Crystal	Symmetry	System	Theory	Remark	E_f [eV/atom]	measured
InCuS2 (indium copper sulfide)	P3m1, trigonal	-	DFT (LDA)	-	-0.52	InCuS2 (I-42d): formation enthalpy -222 kJ/mol (from 902 to 1,110 K, by Knudsen-cell mass spectrometry)
SbGaP2	R3m	-	DFT (PBEsol)	-	0.06	-
Zr6ReSb2 (zirconium rhenium antimonide)	P-62m, hexagonal	-	DFT (PBEsol)	-	-0.54	-
La3YS4 (lanthanum yttrium sulfide)	Pm-3m, cubic	-	PET-OMAD-S (machine-learned potential)	-	-2.06	-
Li2MnO2	P-3m1	-	r²SCAN+rVV10	-	-1.96	-
cubic PbCsF3	-	-	DFT (PBEsol)	-	-2.51	-
α-V2O5	-	-	r²SCAN+rVV10	-	-2.49	formation enthalpy -1551 kJ/mol, or -2.296 eV/atom (powder, 298 K, standard enthalpy quoted from the CRC Handbook)
MoWB4	P-3m1	4 + 4 superlattice	DFT (r2SCAN)	doubtful: it includes the strain energy of another functional's geometry	-0.38	-
InGa3Sb4 (indium gallium antimonide)	P-43m, cubic	-	PET-OMAD-S (machine-learned potential)	-	-0.10	-
Ti2MgCN2	P-3m1, trigonal	-	r²SCAN+rVV10	-	-1.40	-
SrPd2Si2 (strontium palladium silicide)	I4/mmm, tetragonal	-	DFT (r2SCAN)	-	-0.76	-
HgZn2SSe2	I-4m2, tetragonal	-	PW91	doubtful: it includes the strain energy of another functional's geometry	-0.56	-
Ni4Ga3Al intermetallic	R3, rhombohedral	-	DFT (PBE)	-	-0.45	-
double perovskite MgPb2TeO6	R-3, rhombohedral	-	DFT (r2SCAN)	-	-1.64	-
Mg2TiO4	Pnma	-	hybrid DFT (HSE06)	-	-2.95	Mg2TiO4 (alloy, Fd-3m): formation enthalpy -2163 kJ/mol, or -3.203 eV/atom (298 K, quoted from thermochemical tables)
Ta3TiP4	Pm-3m	-	PET-OMat-S (machine-learned potential)	-	-0.60	-